First-principles data

compound  symmetry  system  theory  V/N [Å3/atom]  measured
ψ-Au3In2  -  -  r²SCAN  21  -
Na2La2SnSe5  C2/m  -  r2SCAN+rVV10  28  -
hcp Hf  P63/mmc  -  PET-OMat-S (machine-learned potential)  22  volume 22.38 Å³/atom (diffraction)
O3-NaRhO2  R-3m  +2% biaxial strain in the (11-20) plane  PET-OMat-S (machine-learned potential)  11  unstrained NaRhO2 (R-3m): volume 10.75 Å³/atom (diffraction)
gamma-CuTi  P4/nmm  at 6 GPa  r²SCAN  14  CuTi (P4/nmm) at ambient pressure: volume 14.22 Å³/atom (diffraction)
Ta2VMoC2  P3m1  -  revPBE  13  -
hafnium molybdenum silicide HfMoSi  P3m1  -  r²SCAN  18  -
ZrNi4As2  P42/mnm  -  PBE  14  -